First-principles data

Within r2SCAN, monoclinic Cu2Co15Lu2 (space group C2/m, #12) is found to have a largest atomic moment of 1.95 μB, a magnetisation of 1.23 T, a size of the spin polarisation at Fermi level of 57 % and a lead of parallel spins over the best other order of 106 meV per magnetic atom.
zinc-blende ZnTe (-1% biaxial strain in the (110) plane) was studied in PBE, where its hole mass (harmonic mean over directions) equals 0.197 m_e. In experiments on unstrained ZnTe (zincblende, F-43m), the hole mass is 0.65 m_e (300 K).
Within PET-OMAD-S+D3(BJ) (machine-learned potential), GaAl2AsSb2 (space group I-4m2) is found to have a lowest optical phonon at the zone centre (negative if imaginary) of 53.73 cm⁻¹, a mean lattice thermal conductivity at 300 K of 20.80 W/(m K), a lattice thermal conductivity across the c axis at 300 K of 23.40 W/(m K) and a mean lattice thermal conductivity at 300 K with a single isotope of each element of 21.12 W/(m K).
Within the Bethe-Salpeter equation (on r²SCAN's bands), KZnScS3 (space group Cmcm) is found to have a binding energy of the lowest singlet exciton by the Bethe-Salpeter equation of 0.518 eV, a height of the first bright exciton above the lowest singlet of 0.000 meV, a separation of the lowest singlet from the first that isn't dark of 0.000 meV, a total oscillator strength of the first bright exciton of 0.72 per nm³, a best-polarised oscillator strength of the first bright exciton of 2.2 per nm³ and a height of the lowest singlet exciton above the lowest triplet of 67.4 meV.
Pb2SiO4 (space group Cm) was studied in r2SCAN, where its electronic permittivity by r2SCAN equals 3.47.
Within r²SCAN, with polar phonons by Feynman's polaron, T2-Al2MgC2 is found to have a mass of the electrons' large polaron of 0.429 mₑ and a mass of the holes' large polaron of 0.780 mₑ.
Within r²SCAN+rVV10, CsKAsP2 (space group Fmmm) is found to have a computed Kane energy of the transition across the least direct gap of 0.02 eV.
AlB2-type VB2 was studied in PBEsol, where its volume equals 7.7 Å³/atom. In the lab, VB2 (P6/mmm) shows a volume of 7.93 Å³/atom (295 K, diffraction).
cubic Pd3CaP (space group Pm-3m, #221) was studied in PBEsol, where its energy of formation equals -0.67 eV/atom.
Within r²SCAN+rVV10, trigonal La2PI2 (space group P-3m1, #164) is found to have a shear modulus of 15 GPa and a Young's modulus of 38 GPa.
trigonal RhSc2Br2 (space group P-3m1, #164) was studied in r²SCAN+rVV10, where its energy of formation equals -1.33 eV/atom.
Within HSE06, hexagonal NH3 (space group P63/mmc, #194) is found to have a computed least direct gap of 4.23 eV.
K (space group Im-3m) (at 1 GPa) was studied in PBEsol, where its density of states within about 0.2 eV of the Fermi level equals 0.692 states/eV per atom, its mean Fermi velocity equals 8.330 10⁵ m/s, its Drude plasma energy (mean over directions) equals 4.512 eV and its resistivity times mean free path, ρλ (mean over directions) equals 19.32 10⁻¹⁶ Ω m². Measurements on K (Im-3m) at ambient pressure find a plasma energy of 3.84 eV (300 K, extrapolated from infrared, Drude fit from infrared).
BaCu2S2 (space group P-3m1) was studied in HSE06, where its computed band gap equals 1.79 eV. As measured, BaCu2S2 (phase not stated) has a band gap of 2.3 eV.
A15 SnZr3 was studied in r2SCAN, where its largest atomic moment equals 0.16 μB, its magnetisation equals 0.12 T, its size of the spin polarisation at Fermi level equals 16 % and its lead of parallel spins over the best other order equals 6.1 meV per magnetic atom.
Within r²SCAN+rVV10, rhombohedral AgAcTl2Te3 (space group R3m, #160) is found to have an energy of formation of -0.84 eV/atom.
hexagonal GaZrIr2 (space group P63/mmc, #194) was studied in PBE, where its volume equals 17.1 Å³/atom.
Within PBEsol, cubic AlRuWTi (space group F-43m, #216) is found to have an elastic Debye temperature of 343.2 K.
monoclinic Ti2ZrScN5 (space group Cm, #8) was studied in r2SCAN, where its density equals 4.48 g/cm³, its energy above competing phases equals 69 meV/atom and its cohesive energy equals 6.55 eV/atom.
orthorhombic SnO (space group Cmce, #64) was studied in optB86b-vdW, where its energy of formation equals -1.29 eV/atom. When SnO (tetragonal, P4/nmm) is measured, the formation enthalpy is -286 kJ/mol.
⅔ P + ⅓ CF3 on Si(111) at +3% strain was studied in VASP (PBE), where its grafting energy equals 0.378 eV per site, its ionisation potential equals 6.01 eV and its electron affinity equals 5.63 eV.
Within r2SCAN, cubic In2ScCuCl6 (space group Fm-3m, #225) is found to have a density of 3.70 g/cm³, an energy above competing phases of 100 meV/atom and a cohesive energy of 3.51 eV/atom.
monoclinic Be2MgCl6 (space group C2, #5) was studied in time-dependent LDA, where its main peak of electron energy loss by TDDFT equals 20.7 eV.
hexagonal Tc2MoPH2 (space group P-6m2, #187) was studied in anisotropic Eliashberg theory in PBEsol, where its superconducting temperature by anisotropic Eliashberg theory equals 1.4 K.
trigonal Sn3SSe5 (space group P3m1, #156) (-2% biaxial strain in the (0001) plane) was studied in PBE+D3, where its computed band gap equals 0.41 eV. Measurements on unstrained Sn3SSe5 (alloy, P-3m1) find an optical gap of 1.41 eV (300 K, piezoreflectance).
tetragonal WRbF4 (space group P4/mbm, #127) was studied in r2SCAN, where its density equals 5.53 g/cm³ and its cohesive energy equals 4.54 eV/atom.
Within r2SCAN, trigonal Be2LiNa2RbF8 (space group P-3m1, #164) is found to have a volume of 11.6 Å³/atom.
La2ZnIrO6 (space group P21/c) was studied in r2SCAN (remark: the magnetic order is undecided), where its net moment equals 0.10 μB/atom.
Within r²SCANh, trigonal Re2B (space group P-3m1, #164) is found to have a density of 17.78 g/cm³.
MAX phase Zr2BSe was studied in phonons alone in PBEsol, at 300 K, where its mean free path of electrons at 300 K equals 5.1 nm.
Within r²SCAN+rVV10, tetragonal Sn2Tc5ReAs12 (space group P-42m, #111) is found to have an energy of formation of -0.25 eV/atom.
Within PBEsol, strontiofluorite (SrF2) (at 6 GPa) is found to have a lattice constant a of 5.625 Å, a density of 4.689 g/cm³, a mean distance to the nearest neighbour of 2.436 Å, a shortest distance from F to its first shell of neighbours of 2.436 Å, a longest distance from F to its first shell of neighbours of 2.436 Å and a change in volume of -6.754 %. When SrF2 (cubic, Fm-3m) at ambient pressure is measured, a = 5.8 Å (300 K). When SrF2 (fluorite, Fm-3m) at ambient pressure is measured, the density is 4.24 g/cm³.